Computed values

LaCo3Cr4O12 (Im-3) | r²SCAN+U | ω_max: 676 cm^-1 | ωLO,max at Γ: 658 cm^-1 | ⟨ωph⟩: 394 cm^-1 | Debye temperature from the mean phonon frequency: 755 K | widest phononic band gap: 24 cm^-1 | ZPE: 73.2 meV/atom
CuScS2 (P3m1) | DFT (r2SCAN) | ω_max: 399 cm^-1 | ωLO,max at Γ: 395 cm^-1 | ⟨ωph⟩: 210 cm^-1 | Debye temperature from the mean phonon frequency: 402 K | widest phononic band gap: 0 cm^-1 | ZPE: 39.0 meV/atom
spinel Lu2MnS4 | DFT (r2SCAN) | ω_max: 345 cm^-1 | ⟨ωph⟩: 190 cm^-1 | Debye temperature from the mean phonon frequency: 364 K | widest phononic band gap: 12 cm^-1 | ZPE: 35.3 meV/atom | isochoric specific heat capacity (298 K): 0.302 J g⁻¹ K⁻¹
Ca2Al3O5(OH)3 (Cmce) | DFT (r2SCAN) | ω_max: 3817 cm^-1 | ωLO,max at Γ: 3817 cm^-1 | ⟨ωph⟩: 651 cm^-1 | Debye temperature from the mean phonon frequency: 1249 K | widest phononic band gap: 2258 cm^-1 | ZPE: 121.1 meV/atom
La2NiSnO6 (P21/c) | r²SCAN+U | ω_max: 649 cm^-1 | ⟨ωph⟩: 304 cm^-1 | Debye temperature from the mean phonon frequency: 583 K | widest phononic band gap: 29 cm^-1 | ZPE: 56.6 meV/atom | isochoric specific heat capacity (298 K): 0.369 J g⁻¹ K⁻¹
Tl2TiO3 (Pnma) | DFT (r2SCAN) | ω_max: 790 cm^-1 | ⟨ωph⟩: 265 cm^-1 | Debye temperature from the mean phonon frequency: 508 K | widest phononic band gap: 41 cm^-1 | ZPE: 49.2 meV/atom | isochoric specific heat capacity (298 K): 0.248 J g⁻¹ K⁻¹
SrNiSn3 (I4mm) | DFT (r2SCAN) | ω_max: 222 cm^-1 | ⟨ωph⟩: 118 cm^-1 | Debye temperature from the mean phonon frequency: 226 K | widest phononic band gap: 11 cm^-1 | ZPE: 21.9 meV/atom | isochoric specific heat capacity (298 K): 0.241 J g⁻¹ K⁻¹
PrInO3 (Pnma) | DFT (r2SCAN) | ω_max: 618 cm^-1 | ωLO,max at Γ: 618 cm^-1 | ⟨ωph⟩: 294 cm^-1 | Debye temperature from the mean phonon frequency: 564 K | widest phononic band gap: 15 cm^-1 | ZPE: 54.7 meV/atom
Cs2NaMoBr6 (Fm-3m) | r²SCAN+U+rVV10 | ω_max: 245 cm^-1 | ωLO,max at Γ: 245 cm^-1 | ⟨ωph⟩: 100 cm^-1 | Debye temperature from the mean phonon frequency: 191 K | widest phononic band gap: 22 cm^-1 | ZPE: 18.5 meV/atom
KIn(TeO3)2 (Pnma) | DFT (r2SCAN) | ω_max: 813 cm^-1 | ωLO,max at Γ: 813 cm^-1 | ⟨ωph⟩: 311 cm^-1 | Debye temperature from the mean phonon frequency: 596 K | widest phononic band gap: 187 cm^-1 | ZPE: 57.8 meV/atom
Ag4ZnF7 (C2/m) | DFT (r2SCAN) (remark: has imaginary modes; may be too low, without LO-TO splitting) | ω_max: 614 cm^-1
Heusler Ni2NbGa (Fm-3m) | DFT (r2SCAN) | ω_max: 241 cm^-1 | ⟨ωph⟩: 149 cm^-1 | Debye temperature from the mean phonon frequency: 286 K | widest phononic band gap: 0 cm^-1 | ZPE: 27.7 meV/atom | isochoric specific heat capacity (298 K): 0.339 J g⁻¹ K⁻¹ [expt.: Debye temperature 240 K (Heusler)]
BiO2 (I41/amd) | DFT (r2SCAN) (remark: has imaginary modes; may be too low, without LO-TO splitting) | ω_max: 494 cm^-1
VMo3 (Fm-3m) | DFT (r2SCAN) | ω_max: 297 cm^-1 | ⟨ωph⟩: 213 cm^-1 | Debye temperature from the mean phonon frequency: 409 K | widest phononic band gap: 0 cm^-1 | ZPE: 39.7 meV/atom | isochoric specific heat capacity (298 K): 0.269 J g⁻¹ K⁻¹
ZnNiScO4 (C2/c) | r²SCAN+U | ω_max: 660 cm^-1 | ⟨ωph⟩: 362 cm^-1 | Debye temperature from the mean phonon frequency: 695 K | widest phononic band gap: 0 cm^-1 | ZPE: 67.3 meV/atom | isochoric specific heat capacity (298 K): 0.572 J g⁻¹ K⁻¹
Mn2SiSe4 (Pnma) | DFT (r2SCAN) | ω_max: 455 cm^-1 | ωLO,max at Γ: 454 cm^-1 | ⟨ωph⟩: 169 cm^-1 | Debye temperature from the mean phonon frequency: 325 K | widest phononic band gap: 148 cm^-1 | ZPE: 31.5 meV/atom
Cu9SbAs2S12 (I-42m) | DFT (r2SCAN) (remark: may be too low, without LO-TO splitting) | ω_max: 343 cm^-1
HfTi2S6 (P-31m) | r²SCAN+rVV10 | ω_max: 382 cm^-1 | ωLO,max at Γ: 377 cm^-1 | ⟨ωph⟩: 227 cm^-1 | Debye temperature from the mean phonon frequency: 436 K | widest phononic band gap: 0 cm^-1 | ZPE: 42.2 meV/atom
NiCo4VS8 (R3m) | DFT (r2SCAN) (remark: may be too low, without LO-TO splitting) | ω_max: 524 cm^-1
Ca2V3O8 (C2/m) | r²SCAN+U | ω_max: 795 cm^-1 | ωLO,max at Γ: 794 cm^-1 | ⟨ωph⟩: 375 cm^-1 | Debye temperature from the mean phonon frequency: 720 K | widest phononic band gap: 0 cm^-1 | ZPE: 69.8 meV/atom
RbBe2(BO3)F2 (R32) | DFT (r2SCAN) | ω_max: 1414 cm^-1 | ωLO,max at Γ: 1397 cm^-1 | ⟨ωph⟩: 521 cm^-1 | Debye temperature from the mean phonon frequency: 1000 K | widest phononic band gap: 238 cm^-1 | ZPE: 97.0 meV/atom
AgCuAl2Te4 (I-42m) | r²SCAN+rVV10 | ω_max: 356 cm^-1 | ωLO,max at Γ: 356 cm^-1 | ⟨ωph⟩: 151 cm^-1 | Debye temperature from the mean phonon frequency: 291 K | widest phononic band gap: 92 cm^-1 | ZPE: 28.2 meV/atom
CuAs3O8 (C2/m) | DFT (r2SCAN) (remark: has imaginary modes; may be too low, without LO-TO splitting) | ω_max: 941 cm^-1
β-NaFeO2-type MgSiN2 | DFT (r2SCAN) | ω_max: 1036 cm^-1 | ωLO,max at Γ: 1036 cm^-1 | ⟨ωph⟩: 531 cm^-1 | Debye temperature from the mean phonon frequency: 1018 K | widest phononic band gap: 13 cm^-1 | ZPE: 98.7 meV/atom [expt.: Debye temperature 900 K (polycrystal, from elastic constants)]
Ba3CoSb2O9 (P63/mmc) | r²SCAN+U | ω_max: 757 cm^-1 | ⟨ωph⟩: 298 cm^-1 | Debye temperature from the mean phonon frequency: 573 K | widest phononic band gap: 29 cm^-1 | ZPE: 55.5 meV/atom | isochoric specific heat capacity (298 K): 0.355 J g⁻¹ K⁻¹
Cr3B7O13Cl (F-43c) | r²SCAN+U | ω_max: 1284 cm^-1 | ⟨ωph⟩: 615 cm^-1 | Debye temperature from the mean phonon frequency: 1180 K | widest phononic band gap: 12 cm^-1 | ZPE: 114.4 meV/atom | isochoric specific heat capacity (298 K): 0.680 J g⁻¹ K⁻¹
BaFe(BO3)2 (P-1) | r²SCAN+U | ω_max: 1348 cm^-1 | ωLO,max at Γ: 1348 cm^-1 | ⟨ωph⟩: 483 cm^-1 | Debye temperature from the mean phonon frequency: 927 K | widest phononic band gap: 174 cm^-1 | ZPE: 89.8 meV/atom
La3ScO6 (Cmc21) | DFT (r2SCAN) | ω_max: 653 cm^-1 | ωLO,max at Γ: 647 cm^-1 | ⟨ωph⟩: 284 cm^-1 | Debye temperature from the mean phonon frequency: 546 K | widest phononic band gap: 22 cm^-1 | ZPE: 52.9 meV/atom
Ba4PtO6 (R-3c) | DFT (r2SCAN) | ω_max: 522 cm^-1 | ωLO,max at Γ: 522 cm^-1 | ⟨ωph⟩: 246 cm^-1 | Debye temperature from the mean phonon frequency: 471 K | widest phononic band gap: 17 cm^-1 | ZPE: 45.7 meV/atom
Na3Sr3GaP4 (P63mc) | r²SCAN+rVV10 | ω_max: 329 cm^-1 | ωLO,max at Γ: 329 cm^-1 | ⟨ωph⟩: 165 cm^-1 | Debye temperature from the mean phonon frequency: 317 K | widest phononic band gap: 0 cm^-1 | ZPE: 30.8 meV/atom
Sr2ZnS3 (Pnma) | DFT (r2SCAN) | ω_max: 331 cm^-1 | ωLO,max at Γ: 331 cm^-1 | ⟨ωph⟩: 171 cm^-1 | Debye temperature from the mean phonon frequency: 328 K | widest phononic band gap: 0 cm^-1 | ZPE: 31.8 meV/atom
NaSrP (P-62m) | r²SCAN+rVV10 | ω_max: 291 cm^-1 | ωLO,max at Γ: 291 cm^-1 | ⟨ωph⟩: 162 cm^-1 | Debye temperature from the mean phonon frequency: 311 K | widest phononic band gap: 0 cm^-1 | ZPE: 30.2 meV/atom